Ti2TaGe2 (P4/mbm), element: Ge by PBEsol, harmonic => softest optical mode frequency at q = 0 in GGA-PBEsol (negative if unstable) 85 cm⁻¹, PBEsol maximum zone-center phonon frequency without the nonanalytic term 335 cm⁻¹, lowest cell-doubling zone-boundary phonon frequency from PBEsol (imaginary frequencies given as negative) 76 cm⁻¹, GGA-PBEsol frequency of the leading phonon instability (negative, 0 if absent) 0 cm⁻¹, maximum phonon frequency (PBEsol) 346 cm⁻¹, average phonon wavenumber in GGA-PBEsol 207 cm⁻¹
LiBe3GaS5 (P1) by PBEsol, harmonic => softest optical mode frequency at q = 0 in GGA-PBEsol (negative if unstable) 146 cm⁻¹, PBEsol maximum zone-center phonon frequency without the nonanalytic term 595 cm⁻¹, lowest cell-doubling zone-boundary phonon frequency from PBEsol (imaginary frequencies given as negative) 84 cm⁻¹, GGA-PBEsol frequency of the leading phonon instability (negative, 0 if absent) 0 cm⁻¹, maximum phonon frequency (PBEsol) 627 cm⁻¹, average phonon wavenumber in GGA-PBEsol 343 cm⁻¹
ThScIn₂Sn₄ (P4/mmm), element: Sc by PBEsol, harmonic => softest optical mode frequency at q = 0 in GGA-PBEsol (negative if unstable) 64 cm⁻¹, PBEsol maximum zone-center phonon frequency without the nonanalytic term 167 cm⁻¹, lowest cell-doubling zone-boundary phonon frequency from PBEsol (imaginary frequencies given as negative) 33 cm⁻¹, GGA-PBEsol frequency of the leading phonon instability (negative, 0 if absent) 0 cm⁻¹, maximum phonon frequency (PBEsol) 171 cm⁻¹, average phonon wavenumber in GGA-PBEsol 97 cm⁻¹
antiperovskite Ca₃GeN by PBEsol, harmonic => softest optical mode frequency at q = 0 in GGA-PBEsol (negative if unstable) 117 cm⁻¹, PBEsol maximum zone-center phonon frequency without the nonanalytic term 344 cm⁻¹, lowest cell-doubling zone-boundary phonon frequency from PBEsol (imaginary frequencies given as negative) 43 cm⁻¹, GGA-PBEsol frequency of the leading phonon instability (negative, 0 if absent) 0 cm⁻¹, maximum phonon frequency (PBEsol) 416 cm⁻¹, average phonon wavenumber in GGA-PBEsol 196 cm⁻¹
CsCl-type RhZn, element: Zn by PBEsol, harmonic => softest optical mode frequency at q = 0 in GGA-PBEsol (negative if unstable) 234 cm⁻¹, PBEsol maximum zone-center phonon frequency without the nonanalytic term 234 cm⁻¹, lowest cell-doubling zone-boundary phonon frequency from PBEsol (imaginary frequencies given as negative) 60 cm⁻¹, GGA-PBEsol frequency of the leading phonon instability (negative, 0 if absent) 0 cm⁻¹, maximum phonon frequency (PBEsol) 261 cm⁻¹, average phonon wavenumber in GGA-PBEsol 171 cm⁻¹
Ba₂CdWO₆ (I4/m) by PBEsol, harmonic => softest optical mode frequency at q = 0 in GGA-PBEsol (negative if unstable) 38 cm⁻¹, PBEsol maximum zone-center phonon frequency without the nonanalytic term 814 cm⁻¹, lowest cell-doubling zone-boundary phonon frequency from PBEsol (imaginary frequencies given as negative) 48 cm⁻¹, GGA-PBEsol frequency of the leading phonon instability (negative, 0 if absent) 0 cm⁻¹, maximum phonon frequency (PBEsol) 814 cm⁻¹, average phonon wavenumber in GGA-PBEsol 278 cm⁻¹ [lab value: Ba2CdWO6 (Fm-3m): highest zone-centre phonon 845 cm⁻¹ (powder, Raman)]
LiBeN (R3m) by PBEsol, harmonic => softest optical mode frequency at q = 0 in GGA-PBEsol (negative if unstable) 443 cm⁻¹, PBEsol maximum zone-center phonon frequency without the nonanalytic term 862 cm⁻¹, lowest cell-doubling zone-boundary phonon frequency from PBEsol (imaginary frequencies given as negative) 172 cm⁻¹, GGA-PBEsol frequency of the leading phonon instability (negative, 0 if absent) 0 cm⁻¹, maximum phonon frequency (PBEsol) 1048 cm⁻¹, average phonon wavenumber in GGA-PBEsol 556 cm⁻¹
LaAl₂Ge₂ (P3̄m1), element: Ge by PBEsol, harmonic => softest optical mode frequency at q = 0 in GGA-PBEsol (negative if unstable) 100 cm⁻¹, PBEsol maximum zone-center phonon frequency without the nonanalytic term 294 cm⁻¹, lowest cell-doubling zone-boundary phonon frequency from PBEsol (imaginary frequencies given as negative) 55 cm⁻¹, GGA-PBEsol frequency of the leading phonon instability (negative, 0 if absent) 0 cm⁻¹, maximum phonon frequency (PBEsol) 298 cm⁻¹, average phonon wavenumber in GGA-PBEsol 180 cm⁻¹
PdAuAl₄ (I4₁/amd) by PBEsol, harmonic => softest optical mode frequency at q = 0 in GGA-PBEsol (negative if unstable) 89 cm⁻¹, PBEsol maximum zone-center phonon frequency without the nonanalytic term 324 cm⁻¹, lowest cell-doubling zone-boundary phonon frequency from PBEsol (imaginary frequencies given as negative) 56 cm⁻¹, GGA-PBEsol frequency of the leading phonon instability (negative, 0 if absent) 0 cm⁻¹, maximum phonon frequency (PBEsol) 324 cm⁻¹, average phonon wavenumber in GGA-PBEsol 204 cm⁻¹
Ra₂CeO₄ (I4/mmm) by PBEsol, harmonic => softest optical mode frequency at q = 0 in GGA-PBEsol (negative if unstable) 31 cm⁻¹, PBEsol maximum zone-center phonon frequency without the nonanalytic term 471 cm⁻¹, lowest cell-doubling zone-boundary phonon frequency from PBEsol (imaginary frequencies given as negative) -94 cm⁻¹, GGA-PBEsol frequency of the leading phonon instability (negative, 0 if absent) -94 cm⁻¹, maximum phonon frequency (PBEsol) 685 cm⁻¹
ε-ZrH₂ (I4/mmm) by PBEsol, harmonic => softest optical mode frequency at q = 0 in GGA-PBEsol (negative if unstable) 1067 cm⁻¹, PBEsol maximum zone-center phonon frequency without the nonanalytic term 1301 cm⁻¹, lowest cell-doubling zone-boundary phonon frequency from PBEsol (imaginary frequencies given as negative) 116 cm⁻¹, GGA-PBEsol frequency of the leading phonon instability (negative, 0 if absent) 0 cm⁻¹, maximum phonon frequency (PBEsol) 1322 cm⁻¹, average phonon wavenumber in GGA-PBEsol 849 cm⁻¹
Ba₂SrSb₂ (P3m1) by PBEsol, harmonic => softest optical mode frequency at q = 0 in GGA-PBEsol (negative if unstable) 64 cm⁻¹, PBEsol maximum zone-center phonon frequency without the nonanalytic term 120 cm⁻¹, lowest cell-doubling zone-boundary phonon frequency from PBEsol (imaginary frequencies given as negative) 32 cm⁻¹, GGA-PBEsol frequency of the leading phonon instability (negative, 0 if absent) 0 cm⁻¹, maximum phonon frequency (PBEsol) 124 cm⁻¹, average phonon wavenumber in GGA-PBEsol 81 cm⁻¹
MgTcB₄ (Immm) by PBEsol, harmonic => softest optical mode frequency at q = 0 in GGA-PBEsol (negative if unstable) 257 cm⁻¹, PBEsol maximum zone-center phonon frequency without the nonanalytic term 969 cm⁻¹, lowest cell-doubling zone-boundary phonon frequency from PBEsol (imaginary frequencies given as negative) 82 cm⁻¹, GGA-PBEsol frequency of the leading phonon instability (negative, 0 if absent) 0 cm⁻¹, maximum phonon frequency (PBEsol) 981 cm⁻¹, average phonon wavenumber in GGA-PBEsol 517 cm⁻¹
CsHoCdTe3 (Cmcm), element: Cs by PBEsol, harmonic => softest optical mode frequency at q = 0 in GGA-PBEsol (negative if unstable) 26 cm⁻¹, PBEsol maximum zone-center phonon frequency without the nonanalytic term 167 cm⁻¹, lowest cell-doubling zone-boundary phonon frequency from PBEsol (imaginary frequencies given as negative) 13 cm⁻¹, GGA-PBEsol frequency of the leading phonon instability (negative, 0 if absent) 0 cm⁻¹, maximum phonon frequency (PBEsol) 171 cm⁻¹, average phonon wavenumber in GGA-PBEsol 86 cm⁻¹
B2N (I-4m2) by PBEsol, harmonic => softest optical mode frequency at q = 0 in GGA-PBEsol (negative if unstable) 602 cm⁻¹, PBEsol maximum zone-center phonon frequency without the nonanalytic term 1133 cm⁻¹, lowest cell-doubling zone-boundary phonon frequency from PBEsol (imaginary frequencies given as negative) -238 cm⁻¹, GGA-PBEsol frequency of the leading phonon instability (negative, 0 if absent) -260 cm⁻¹, maximum phonon frequency (PBEsol) 1133 cm⁻¹
HfTcRuSb (P4/nmm), element: Sb by PBEsol, harmonic => softest optical mode frequency at q = 0 in GGA-PBEsol (negative if unstable) 114 cm⁻¹, PBEsol maximum zone-center phonon frequency without the nonanalytic term 243 cm⁻¹, lowest cell-doubling zone-boundary phonon frequency from PBEsol (imaginary frequencies given as negative) 68 cm⁻¹, GGA-PBEsol frequency of the leading phonon instability (negative, 0 if absent) 0 cm⁻¹, maximum phonon frequency (PBEsol) 265 cm⁻¹, average phonon wavenumber in GGA-PBEsol 165 cm⁻¹